Simulation summary

formula  space group  system  observed  functional  remark  result
Mn2O3  P-1  -  Mn2O3 (Ia-3): volume = 10.44 Å³/atom (diffraction)  r2SCAN+U  -  volume 11.4 Å³/atom
Ti2VRuN4  P-6m2, No. 187  on the lattice of Ti2ZrRuN4  -  HSE06 hybrid DFT  -  calculated band gap 0.00 eV
Na2CrVN4  I-4, No. 82  -  -  r2SCAN meta-GGA  -  volume 13.3 Å³/atom
C11H12N4  C2/c, No. 15  -  -  r2SCAN+rVV10  -  volume 9.1 Å³/atom
LuCuO3  Pnma, No. 62  -  -  r2SCAN shifted to the HSE06 gap  -  calculated onset above band gap 0.18 eV; onset of direct absorption at 10 per μm 2.07 eV; direct absorption at 589 nm 15 per μm; efficiency of an ideal solar cell 0.5 μm thick by direct absorption 23.8 %
NaMoCl6  P4_2/m, No. 84  -  -  r2SCAN+U+rVV10  -  electron mass (in the ab plane) 4.5 m_e; electron mass (along c) 4.0 m_e
Sc4NiRh3  P4/mmm, No. 123  -  -  r2SCAN meta-GGA  -  volume 16.3 Å³/atom
FeBON  Pmc2_1, No. 26  -  -  r2SCAN meta-GGA  -  hydrostatic bulk modulus 236 GPa
Ga2Te2IBr  Cm  -  -  r2SCAN shifted to the HSE06 gap with spin–orbit coupling  -  refractive index at long wavelengths 2.40; electronic permittivity 5.74; refractive index at 589 nm 2.62; birefringence at long wavelengths 0.158; birefringence at 589 nm 0.278; onset of direct absorption at 1 per μm 2.11 eV
Dy3NiSi2  Pnma, No. 62  -  -  r2SCAN meta-GGA  -  plasma frequency 1.41 eV; rms Fermi velocity 2.03 ×10⁵ m/s; resistivity times mean free path 54.8 ×10⁻¹⁶ Ω m²; lowest plasma frequency 1.20 eV; highest plasma frequency 1.74 eV; resistivity times mean free path along best axis 36.6 ×10⁻¹⁶ Ω m²
Tb3WO6(BO3)  P63  -  -  r2SCAN meta-GGA  -  rms displacement at 298 K (Tb, c) 0.065 Å; rms displacement at 298 K (Tb, perpendicular to c) 0.067 Å; rms displacement at 298 K (W, c) 0.055 Å; rms displacement at 298 K (W, perpendicular to c) 0.058 Å; rms displacement at 298 K (B, c) 0.073 Å; rms displacement at 298 K (B, perpendicular to c) 0.070 Å
Ti4SiC2As  P-6m2  -  -  DFT (PBEsol)  -  energy of formation -0.93 eV/atom
K2SnI4  Cmmm  -  -  HSE06 hybrid DFT  -  calculated band gap 3.10 eV
Ag2S  Cmcm, No. 63  -  -  r2SCAN with spin–orbit coupling  -  undoped Seebeck coefficient with scattering by density of states (900 K) -798 μV/K
MnSb(10-10) (P6_3/mmc) grown on Pb2ZrTiO6(100) (I4mm) [perovskite (110)]  -  -  -  r2SCAN+rVV10  -  shortest distance across 1.91 Å; interface dipole 2.27 eV
cubic SrTiO3  Pm-3m  Po on Ti's site  -  r2SCAN, against HSE06's band edges  -  defect's donor level, below the conduction-band bottom 1.51 eV; defect's deepest level, from the nearer band edge 1.51 eV
Sr2SnSbP  P21/m  -  -  r2SCAN+rVV10  -  calculated least direct gap 1.01 eV; calculated band gap with spin-orbit coupling 0.62 eV
Ba2ScRuO6  Fm-3m, No. 225  -  -  r2SCAN shifted to the HSE06 gap  -  refractive index at long wavelengths 2.36; electronic permittivity 5.59; refractive index at 589 nm 2.57; onset of direct absorption at 1 per μm 2.77 eV; calculated onset above band gap 0.77 eV; onset of direct absorption at 10 per μm 2.85 eV
Sc6Bi5Sb  C2/m, No. 12  -  -  r2SCAN+rVV10  -  states at Fermi level with spin-orbit coupling 0.18 per eV per atom
NbP(001) (I4_1md) grown on Al2Ge2O7(110) (C2/c)  -  -  -  r2SCAN+rVV10  -  shortest distance across 2.08 Å
tungstenite (WS2)  P6_3/mmc, No. 194  Cl(S)-Re(W)  -  r2SCAN meta-GGA  -  transition level above valence band (+1/0) 0.35 eV
CsSn2Cl5  I4/mcm  -  -  r2SCAN+rVV10  -  field gradient Vzz (Cs) 0.37 ×10²¹ V/m²; field gradient's asymmetry (Cs) 0.00; quadrupole coupling size (Cs) 0.030 MHz; highest NQR line (Cs) 0.007 MHz; field gradient Vzz (Sn) 14.6 ×10²¹ V/m²; field gradient's asymmetry (Sn) 0.77
BeAl2SiN4  I-42m, No. 121  B(Si)  -  r2SCAN with HSE06 band edges  further charges may be stable  zero phonon line (electron capture at charge 0) 2.92 eV; relaxation energy (electron capture at charge 0) 1.51 eV; mean phonon energy (electron capture at charge 0) 60 meV; lower bound on the Huang Rhys factor (electron capture at charge 0) 25.2; classical barrier to nonradiative capture (electron capture at charge 0) 0.33 eV; emission peak if radiative (electron capture at charge 0) 1.42 eV
Rb2TlTb3S6  C2/m, No. 12  -  -  r2SCAN meta-GGA  -  largest spin moment on one atom 5.809 μB